When the (100) surface of IrNi [I41/amd] (t_film = 3.6 Å) is calculated with PBEsol+DMFT, the Sommerfeld coefficient is 17.372 mJ/(mol K²).

We ran PBEsol+DMFT on VCrP [P-31m] and found that its Sommerfeld coefficient is 5.250 mJ/(mol K²).

We ran r2SCAN+rVV10 on pyrophyllite dehydroxylate (Al2Si4O11) and found that its vibrational entropy at 50 K is 12 J/(mol K), its vibrational entropy at 100 K is 46 J/(mol K), its vibrational entropy at 200 K is 136 J/(mol K), its vibrational entropy at 298 K is 223 J/(mol K), its vibrational entropy at 600 K is 439 J/(mol K) and its vibrational entropy at 1000 K is 632 J/(mol K).

When FeCo2Pt8 [C2/m] is calculated with DFT-r2SCAN, the energy above the convex hull is 34 meV/atom, the cohesive energy (E_coh) is 5.58 eV per atom, the Fermi-level density of states is 0.78 per eV per atom, the bare electronic specific heat coefficient γ is 20.1 mJ/(mol K²), the density ρ is 18.12 g/cm³ and the DFT+SOC formation energy is -0.150 eV per atom.

When V2NiPt3 [Cmmm] is calculated with DFT-r2SCAN, the energy above the convex hull is 60 meV/atom, the cohesive energy (E_coh) is 5.67 eV per atom, the Fermi-level density of states is 0.92 per eV per atom, the bare electronic specific heat coefficient γ is 13.02 mJ/(mol K²), the density ρ is 14.82 g/cm³ and the DFT+SOC formation energy is -0.491 eV per atom.

When body-centered cubic elemental barium (Ba) is calculated with DFT-r2SCAN, the vibrational entropy at 50 K is 19.5 J/(mol K), the vibrational entropy at 100 K is 35.2 J/(mol K), the vibrational entropy at 200 K is 52.0 J/(mol K), the vibrational entropy at 298 K is 61.9 J/(mol K), the vibrational entropy at 600 K is 79.3 J/(mol K) and the vibrational entropy at 1000 K is 92.0 J/(mol K). As measured, it has a standard entropy of 62.4 J/(mol K) (298.15 K).

When Ba3IrZn [P21/m] is calculated with r2SCAN+rVV10, the energy above the convex hull is 64 meV/atom, the cohesive energy (E_coh) is 3.37 eV per atom, the Fermi-level density of states is 0.70 per eV per atom, the bare electronic specific heat coefficient γ is 8.30 mJ/(mol K²), the density ρ is 5.85 g/cm³ and the DFT+SOC formation energy is -0.161 eV per atom.

When MgPd12Bi3 [P4/mmm] is calculated with DFT-r2SCAN, the energy above the convex hull is 3 meV/atom, the cohesive energy (E_coh) is 3.92 eV per atom, the Fermi-level density of states is 0.25 per eV per atom, the bare electronic specific heat coefficient γ is 9.4 mJ/(mol K²), the density ρ is 11.97 g/cm³ and the DFT+SOC formation energy is -0.265 eV per atom.

When TlRe3Se4Cl2 [P-1] is calculated with r2SCAN+rVV10, the CV at 50 K is 73 J/(mol K), the CV at 100 K is 152 J/(mol K), the CV at 200 K is 215 J/(mol K), the CV at 298 K is 233 J/(mol K), the CV at 600 K is 245 J/(mol K) and the CV at 1000 K is 248 J/(mol K).

When MgCuZn2Se4 [I-42m] is calculated with PBEsol+DMFT, the Sommerfeld coefficient is 9.864 mJ/(mol K²).

When Hf2NbSe6 [C2/m] is calculated with r2SCAN+rVV10, the energy above the convex hull is 59 meV/atom, the cohesive energy (E_coh) is 5.35 eV per atom, the Fermi-level density of states is 0.35 per eV per atom, the bare electronic specific heat coefficient γ is 7.38 mJ/(mol K²), the density ρ is 6.91 g/cm³ and the DFT+SOC formation energy is -1.307 eV per atom.

When MgBe2As2 [P-3m1] is calculated with PET-OMAD-S (machine-learned potential), the S_298.15 is 123.85 J/(mol K).

We ran r2SCAN, harmonic, at constant volume on Zr4BN2 [C2/m] and found that its constant-volume heat capacity at 298 K (r2SCAN, harmonic approximation) is 140.7 J/(mol K).

When La2Rh2Cu [C2/c] is calculated with DFT-r2SCAN, the energy above the convex hull is 64 meV/atom, the cohesive energy (E_coh) is 5.12 eV per atom, the Fermi-level density of states is 0.59 per eV per atom, the bare electronic specific heat coefficient γ is 6.90 mJ/(mol K²) and the density ρ is 8.54 g/cm³.

When rock-salt hafnium(III) nitride (HfN) [Fm-3m] is calculated with DFT-r2SCAN, the vibrational entropy at 50 K is 3.6 J/(mol K), the vibrational entropy at 100 K is 13.8 J/(mol K), the vibrational entropy at 200 K is 31.8 J/(mol K), the vibrational entropy at 298 K is 46.4 J/(mol K), the vibrational entropy at 600 K is 77.2 J/(mol K) and the vibrational entropy at 1000 K is 101.6 J/(mol K). As measured, it has a standard entropy of 45.2 J/(mol K) (cubic, 298 K).

When CrMnCo2 [P4/mmm] is calculated with DFT-r2SCAN, the energy above the convex hull is 169 meV/atom, the cohesive energy (E_coh) is 3.99 eV per atom, the Fermi-level density of states is 0.90 per eV per atom, the bare electronic specific heat coefficient γ is 8.44 mJ/(mol K²) and the density ρ is 8.16 g/cm³.

When In3SeF7 [P3m1] is calculated with r2SCAN+rVV10, the vibrational entropy at 50 K is 52 J/(mol K), the vibrational entropy at 100 K is 119 J/(mol K), the vibrational entropy at 200 K is 239 J/(mol K), the vibrational entropy at 298 K is 329 J/(mol K), the vibrational entropy at 600 K is 507 J/(mol K) and the vibrational entropy at 1000 K is 644 J/(mol K).

We ran r2SCAN+DMFT at 600 K with a fixed double counting on NbVMn4 [F-43m] (double counting: fixed, bands: r2scan, kelvin: 600) and found that its percentage of magnetic-ion-derived states at the poorer edge of the DMFT gap Eg, reported as 0 if Eg is zero or set by a wide band is 0.00 % and its electronic heat capacity coefficient by DMFT is 28.8 mJ/(mol K²).

When Ca5Ge3O11 [P-1] is calculated with DFT-r2SCAN, the CV at 50 K is 55 J/(mol K), the CV at 100 K is 160 J/(mol K), the CV at 200 K is 296 J/(mol K), the CV at 298 K is 365 J/(mol K), the CV at 600 K is 439 J/(mol K) and the CV at 1000 K is 460 J/(mol K).

We ran DFT-r2SCAN on BaOs2Si2 [Fddd] and found that its energy above the convex hull is 0.0 meV/atom, its cohesive energy (E_coh) is 6.07 eV per atom, its Fermi-level density of states is 0.25 per eV per atom, its bare electronic specific heat coefficient γ is 2.90 mJ/(mol K²), its density ρ is 9.30 g/cm³ and its DFT+SOC formation energy is -0.521 eV per atom.

When Sm4N2S3 [C2/m] is calculated with DFT-r2SCAN, the vibrational entropy at 50 K is 25.2 J/(mol K), the vibrational entropy at 100 K is 82.8 J/(mol K), the vibrational entropy at 200 K is 184.5 J/(mol K), the vibrational entropy at 298 K is 259.2 J/(mol K), the vibrational entropy at 600 K is 405.0 J/(mol K) and the vibrational entropy at 1000 K is 517.5 J/(mol K).

When PdNi2Al [P4/mmm] (at p = 5 GPa) is calculated with PBEsol+DMFT, the Sommerfeld coefficient is 20.704 mJ/(mol K²).

We ran PBEsol+DMFT on CoAu2Ni2 [I4mm] and found that its Sommerfeld coefficient is 84.00 mJ/(mol K²).

We ran harmonic phonons in HSE06 (as a correction to r2SCAN's) on Li2TiO3 [C2/m] (element: Li) and found that its upper edge divided by lower edge of the lowest-frequency gap in the HSE06 phonon spectrum (set to 1 without a gap) is 1, its vibrational zero-point energy (ZPE) with the HSE06 hybrid functional is 71.9 meV/atom, its vibrational contribution to the entropy at T = 298 K at the HSE06 level is 94.8 J/(mol K), its lattice heat capacity at 298 K from HSE06 harmonic phonons is 111.0 J/(mol K), its centroid of the Li partial vibrational density of states (VDOS) in HSE06 is 337 cm-1 and its Li mean force constant ⟨F⟩ from HSE06 is 52.8 N/m. In the lab, Li2TiO3 (C2/c) shows a standard entropy of 91.74 J/(mol K) (298.15 K, National Bureau of Standards selected value) and a heat capacity of 26.54 cal/(mol K) (298 K).